Simulation summary

DFT-r2SCAN run on FeHf2 in Fd-3m, No. 227 finished: net spin moment = 0.0 Bohr magnetons per atom
DFT-PBEsol run on wurtzite SiC, +2.4% [0001] uniaxial strain, lateral dimensions fixed finished: average nearest-neighbor distance ⟨dNN⟩ = 1.893 Å, smallest first-neighbour distance of carbon = 1.893 Å, maximum distance from C to its first-shell neighbors = 1.933 Å
DFT-r2SCAN run on Li4SnS4 in P42/nmc finished: V/N = 21 Å3/atom
r2SCAN+U run on NiNaF3 in R3c, No. 161 finished: volumetric mass density = 3.97 g/cm3
WC run on InP, at a pressure of 4 GPa finished: electron effective mass = 0.06 m0 [observed: InP (zincblende, F-43m) at ambient pressure: electron mass = 0.08 m_e (298 K)]
DFT-PBE run on InAuPdSb in P3m1, No. 156 finished: density of states within about 0.2 eV of the Fermi energy = 0.360 states/eV per atom, mean Fermi speed = 8.251 10⁵ m/s
DFT-r2SCAN run on δ-Pd2Al3 in P-3m1 finished: bandwidth of hyperbolic dispersion = 0.00 eV, C* (CIE L*C*h) = 14, lightness L* = 77, a* value = -2, b* (yellowness/blueness) = 14, minimum principal-axis plasma energy ħω_p,min = 5.05 eV
r2SCAN+U run on LiCoCrO7P in P1, No. 1 finished: formation energy from the elements = -2.0 eV/atom
r2SCAN+U run on VTl2F6 in I4/mmm, No. 139 finished: volumetric mass density = 6.15 g/cm3, energy relative to the most stable decomposition products = 15 meV per atom
DFT-HSE06 run on Ir3SeBr7 in P3m1, No. 156 finished: calculated Eg = 2.4 eV
DFT-r2SCAN run on YBCS in Immm, No. 71 finished: volumetric mass density = 4.25 g/cm3, energy relative to the most stable decomposition products = 153 meV per atom, atomisation energy per atom = 6.32 eV/atom, density of states at the Fermi level = 0.06 per eV per atom
DFT-r2SCAN run on SrSiN2 in P2_12_12_1, No. 19 finished: net spin moment = 0.0 Bohr magnetons per atom
DFT-HSE06 run on delafossite LaCuO2 in R-3m, at 16 GPa finished: calculated minimum vertical band gap = 4.086 eV
r2SCAN+rVV10 run on SnAg2BaS4 in I222, No. 23 finished: volumetric mass density = 5.03 g/cm3, energy relative to the most stable decomposition products = -30 meV per atom, atomisation energy per atom = 3.97 eV/atom [observed: density = 5.022 g/cm³ (orthorhombic, X-ray density)]
DFT (LDA) run on Bi2O3 in P-3m1, No. 164 finished: reciprocal of the direction-averaged inverse hole effective mass = 1.048 m0
r2SCAN+rVV10 run on ZrFeO3 in R-3, No. 148 finished: maximum atomic magnetic moment μ_max = 3.48 μ_B, μ_0M_s = 0.80 T, energy advantage of parallel spin alignment over the best alternative arrangement = 7 meV per magnetic atom
DFT-r2SCAN run on NiPS in Pmn21 (remark: the magnetic order is undecided) finished: net spin moment = 0.2 Bohr magnetons per atom
r2SCAN+rVV10 run on FeLiSe2 in R3m, No. 160 finished: V/N = 22 Å3/atom
DFT-PBEsol run on CrAgO2 in C2/m, No. 12 finished: volumetric mass density = 6.92 g/cm3 [observed: CrAgO2 (R-3m): density = 6850 kg/m³]
DFT-PBE run on Li3Y3Al8 in Immm finished: volumetric mass density = 3.04 g/cm3, energy relative to the most stable decomposition products = 69 meV per atom, atomisation energy per atom = 3.55 eV/atom, density of states at the Fermi level = 0.38 per eV per atom
DFT-PBEsol run on AlCoPtTi in P4mm, No. 99 finished: density of states within about 0.2 eV of the Fermi energy = 0.863 states/eV per atom, mean Fermi speed = 2.831 10⁵ m/s, c11 = 209.8 GPa, c12 = 210.9 GPa, c13 = 160.4 GPa, c33 = 293.7 GPa
DFT-r2SCAN run on SnNi3 in P6_3/mmc, No. 194 finished: calculated Eg = 0.0 eV [observed: band gap = 0 eV (a metal, no gap)]
DFT-r2SCAN run on L21 SnTiFe2 finished: net spin moment = 0.0 Bohr magnetons per atom
DFT-PBE run on InScYN3 in I4mm, No. 107, titanium on the scandium site, on 1 of 5 sublattice sites (remark: doubtful) finished: net spin magnetic moment per cell = 0.184 μ_B, maximum local spin moment = 0.068 μ_B
DFT-r2SCAN run on Cs3N2Br9 in Cm, No. 8 finished: volumetric mass density = 3.32 g/cm3, energy relative to the most stable decomposition products = 45 meV per atom, atomisation energy per atom = 2.59 eV/atom
DFT-PBE run on AlGaInP3 in P3m1, No. 156, +1.6% [0001] uniaxial strain finished: reciprocal of the direction-averaged inverse hole effective mass = 0.242 m0
r2SCAN+rVV10 run on Ruddlesden–Popper antiperovskite Li7O2Br3 finished: net spin moment = 0.0 Bohr magnetons per atom
DFT-PBE run on Cs3NbSe4 in I-43m finished: volumetric mass density = 3.91 g/cm3, energy relative to the most stable decomposition products = 55 meV per atom, atomisation energy per atom = 3.59 eV/atom
r2SCAN+rVV10 run on PtTeSe in P3m1, No. 156 finished: V/N = 23 Å3/atom
DFT-PBE run on Sc2CoFeO6 in R3 finished: maximum local spin moment = 1.091 μ_B
DFT-r2SCAN run on Mg2SrSi2 in I4/mmm, No. 139 finished: formation energy from the elements = -0.4 eV/atom
HSE06 (33% exact exchange in cubic BN) defect energies in mass action run on Be-doped BAs (10^18.05 cm⁻³) grown at 900 °C with an anion share of 1 finished: log10 p (cm^-3) = 17.89, log₁₀ of the solute saturation concentration in cm⁻³ = 18.97, solute supersaturation Δμ = -0.434 eV